Ba4Ir3O10 (space group Cmce)
functional: DFT (r2SCAN)
d ln M/d ln V: 0.17
bulk modulus: 108 GPa

Zr6Ir7Al16 (space group Fm-3m)
functional: DFT (r2SCAN)
d ln M/d ln V: -0.74
bulk modulus: 169 GPa

Ba7AgSb2O2 (space group I4/mmm)
functional: r2SCAN+rVV10
d ln M/d ln V: -0.02
bulk modulus: 36.5 GPa

Ce2AgO2Se2 (space group P-4m2)
functional: DFT (r2SCAN)
d ln M/d ln V: 0.61
bulk modulus: 77.4 GPa

HfMn2Al5 (space group I4/mmm)
functional: DFT (r2SCAN)
d ln M/d ln V: 1.45
bulk modulus: 104 GPa

V6Mn5Fe (space group Immm)
functional: DFT (r2SCAN)
d ln M/d ln V: 1.74
bulk modulus: 92.3 GPa

ZrCrAs2 (space group P-3m1)
functional: DFT (r2SCAN)
d ln M/d ln V: 0.79
bulk modulus: 106 GPa

Gd6NiTe2 (space group P-62m)
functional: r2SCAN+rVV10
d ln M/d ln V: 0.12

Fe3GaAl (space group R-3m)
functional: DFT (r2SCAN)
d ln M/d ln V: 0.86
bulk modulus: 116 GPa

La5Ga2Bi (space group I4/mcm)
functional: DFT (r2SCAN)
d ln M/d ln V: 4.07
bulk modulus: 41.6 GPa

CrRh4CuGa2 (space group P4/mmm)
functional: DFT (r2SCAN)
d ln M/d ln V: 1.08
bulk modulus: 214 GPa

Y2FeIn (space group P4/mmm)
functional: DFT (r2SCAN)
d ln M/d ln V: 0.66
bulk modulus: 64.0 GPa

MnNi4Si (space group C2/m)
functional: DFT (r2SCAN)
d ln M/d ln V: 0.96
bulk modulus: 199 GPa

A15 Nb3Sn
functional: DFT (r2SCAN)
d ln M/d ln V: -1.26
bulk modulus: 170 GPa
measured: bulk modulus = 160 GPa (300 K)

MgMnV4O12 (space group C2)
functional: r2SCAN+U
d ln M/d ln V: -0.09
bulk modulus: 42.0 GPa

TmFeO3 (space group Pnma)
functional: r2SCAN+U
remark: 4f moments left out
d ln M/d ln V: 0.13
bulk modulus: 198 GPa

CoSc6Te5 (space group C2/m)
functional: r2SCAN+rVV10
d ln M/d ln V: 1.21
bulk modulus: 60.5 GPa

Ta2Ru3Al (space group P4/mmm)
functional: DFT (r2SCAN)
d ln M/d ln V: 6.98
bulk modulus: 247 GPa

ordered Y2Se0.25S0.75 (space group R-3m)
functional: r2SCAN+rVV10
d ln M/d ln V: 1.56
bulk modulus: 63.8 GPa

EuRhAl4Si2 (space group P4/mmm)
functional: DFT (r2SCAN)
d ln M/d ln V: -0.04
bulk modulus: 99.0 GPa

La5Pb3C (space group P63/mcm)
functional: DFT (r2SCAN)
d ln M/d ln V: -0.46
bulk modulus: 54.1 GPa

Sc3Si (space group Pnma)
functional: DFT (r2SCAN)
d ln M/d ln V: 0.44
bulk modulus: 75.3 GPa

AuCr2Te4 (space group Fd-3m)
functional: r2SCAN+rVV10
d ln M/d ln V: 0.68
bulk modulus: 66.6 GPa

Sc10Sn3Sb3 (space group P-62m)
functional: DFT (r2SCAN)
d ln M/d ln V: 1.04
bulk modulus: 78.0 GPa